Simulation summary

crystal	space group	system	theory	remark	result	experimental value
Ti4AuGaN2 (titanium gold gallium nitride)	P-6m2, #187	-	r²SCAN	-	calculated E_g 0.00 eV	-
KInS2 (potassium indium sulfide)	R-3m, #166	-	r²SCAN	-	shear modulus G 26.7 GPa; tensile modulus 68.1 GPa; Poisson's ratio 0.27; theoretical density 3.77 g/cc; bulk modulus (K) 50.1 GPa; universal anisotropy factor A_U 0.17	-
intermetallic Fr2Tl2Pb	C2/c, #15	-	r²SCAN	-	per-atom electron population of the occupied Pb(6p) states 2.8; normalized first moment of the occupied Pb 6p projected density of states about E_F -1.52 eV	-
ordered Cs0.5Rb0.5Br	P4/mmm, #123	-	r2SCAN+rVV10	-	calculated E_g^dir 4.74 eV	-
Sc2InN3 (scandium indium nitride)	P-3m1, #164	-1.2% biaxial strain in the (0001) plane	r²SCAN	-	V/N 11.7 Å³/atom	-
Sc5Pd9Si7 (scandium palladium silicide)	P-6, #174	-	r²SCAN	-	shear modulus G 68.0 GPa; tensile modulus 177 GPa; Poisson's ratio 0.30; theoretical density 6.86 g/cc; bulk modulus (K) 150 GPa; universal anisotropy factor A_U 0.16	-
InAl2GaAsBi3	Pm, #6	at 1 GPa	r²SCAN	-	lattice parameter a 7.649 Å; b-axis lattice constant 4.400 Å; c-axis lattice parameter 7.677 Å; theoretical density 6.407 g/cc; mean NN distance 2.622 Å; shortest As nearest-neighbour distance 2.512 Å	-
intermetallic Sc2Fe3Ir	P6_3/mmc, #194	-	r²SCAN	-	enthalpy of formation -0.44 eV/atom	-
VMo2B2 (vanadium molybdenum boride)	Cmmm, #65	-	r²SCAN	-	reflectivity (450 nm) 50 %; reflectivity (550 nm) 50 %; reflectivity (633 nm) 55 %; reflectivity (650 nm) 56 %	-
Si5C	P-6m2, #187	-3% uniaxial strain along [1-100], other dimensions held	HSEsol	-	calculated E_g 0.00 eV	-
Rh2GeBi	Pmc21	-	r²SCAN	-	enthalpy of formation -0.33 eV/atom	-
KUVCl6	P-31c	-	HSE	-	calculated E_g^dir 3.26 eV	-
EuNiSnGe2 (europium nickel tin germanide)	I4mm, #107	on the lattice of CaNiSnGe2	r²SCAN	-	near-Fermi-level density of states (DOS, window half-width ≈ 0.2 eV) 0.464 states/eV per atom; spin polarization around the Fermi energy 32.77 %; largest single-site spin moment (m_max) 6.483 μ_B	-
ordered In2.5Ga0.5Sn	Pbam, #55	-	r²SCAN	-	interband imaginary permittivity ε″ at 0.5 eV 254; interband imaginary permittivity ε″ at 0.75 eV 112; interband imaginary permittivity ε″ at 1 eV 68; interband imaginary permittivity ε″ at 1.25 eV 45; interband imaginary permittivity ε″ at 1.5 eV 34; interband imaginary permittivity ε″ at 2 eV 18	-
BaHg4F12 (barium mercury fluoride)	Im-3m, #229	-	r²SCAN	-	per-atom electron population of the occupied Ba(5p) states 6.0; normalized first moment of the occupied Ba 5p projected density of states about E_F -9.81 eV; per-atom electron population of the occupied Hg(5d) states 9.7; normalized first moment of the occupied Hg 5d projected density of states about E_F -4.67 eV; per-atom electron population of the occupied F(2p) states 5.7; normalized first moment of the occupied F 2p projected density of states about E_F -2.71 eV	-
Ge13C	I-4m2, #119	+1% biaxial strain in the (001) plane	HISS	doubtful	calculated E_g 0.37 eV	-
amorphous Zr2Al2O7	-	interstitial C, mean over sites	HSE	this method failed its lab check; a learned potential made the glass	Anderson effective correlation energy U for the -3 charge state -1.02 eV	-
intermetallic Ru5Ir7	Cm, #8	-	r²SCAN	-	per-atom electron population of the occupied Ru(4d) states 7.1; normalized first moment of the occupied Ru 4d projected density of states about E_F -3.29 eV; per-atom electron population of the occupied Ir(5d) states 7.8; normalized first moment of the occupied Ir 5d projected density of states about E_F -3.88 eV	-
Y2Co2SnGeC	Cm	-	r²SCAN	-	Y 4d PDOS at E_F (states/eV/Y atom) 0.51; Co 3d PDOS at E_F (states/eV/Co atom) 0.68; Sn 5s PDOS at E_F (states/eV/Sn atom) 0.017; Sn 5p PDOS at E_F (states/eV/Sn atom) 0.26; Ge 4s PDOS at E_F (states/eV/Ge atom) 0.021; Ge 4p PDOS at E_F (states/eV/Ge atom) 0.22	-
TbAgCr2O8 (terbium silver chromium oxide)	I-4m2, #119	-	HSE	4f levels left out	calculated E_g 2.38 eV	-
La2ZnSi (lanthanum zinc silicide)	Amm2, #38	-	PET-OMAD-S (machine-learned potential)	-	softest optical mode frequency at q = 0 (negative if unstable) 90.62 cm^-1	-
Cr3B4 (chromium boride)	Immm, #71	-	r²SCAN	-	shear modulus G 195 GPa; tensile modulus 449 GPa	-
CaAl2SiO6	Cc, #9	-	GGA-PBEsol	-	V/N 10.6 Å³/atom	-
NaErO2 (sodium erbium oxide)	C2/c, #15	-	r²SCAN	-	average on-site IFC (Na) 66 N/m; average on-site IFC (Er) 261 N/m; average on-site IFC (O) 152 N/m	-
MoBrCl3	P-1, #2	-	r2SCAN+U+rVV10	-	CBM effective mass 4.50 m_0	-
PdAs2 (palladium arsenide)	Pa-3, #205	-	r²SCAN	-	shear modulus G 65.3 GPa; tensile modulus 166 GPa; Poisson's ratio 0.27; theoretical density 7.77 g/cc; bulk modulus (K) 122 GPa; universal anisotropy factor A_U 0.59	density = 7.93 g/cm³ (pyrite, single crystal, calculated from the measured unit cell)
cubic GeTe	Fm-3m, #225	-	PBE0	-	calculated E_g^dir 0.90 eV	-
ScVO2(SeO3)2	P2_1/c, #14	Sc_V	r2SCAN with HSE06 band edges	further charges may be stable	unpaired electron count at charge 0 0.00; unpaired electron count at charge -2 0.00; unpaired electron count at charge -3 1	-
Ca2ZrTiO6 (calcium zirconium titanium oxide)	P2_1/c, #14	positive charge carriers (holes)	HSE06+SOC	-	thermopower at 900 K for a doping level of 1e+18 cm⁻³ 913 μV/K; thermopower at 900 K for a doping level of 1e+19 cm⁻³ 715 μV/K; thermopower at 900 K for a doping level of 1e+20 cm⁻³ 517 μV/K; thermopower at 900 K for a doping level of 1e+21 cm⁻³ 323 μV/K	-
rocksalt SrO	-	-	HSE	-	V/N 17.2 Å³/atom	volume = 17.18 Å³/atom (diffraction)
CoI3 (cobalt iodide)	C2/m, #12	-	RS-DDH	-	calculated lowest direct band-gap energy E_dir 1.438 eV	-
YAu2(SO4)4	C2/m, #12	at 300 K	r²SCAN	-	median v_g (heat carriers, highest-κ direction) 1.8 km/s; median lifetime of phonons carrying heat along the best-conducting direction 4.3 ps	-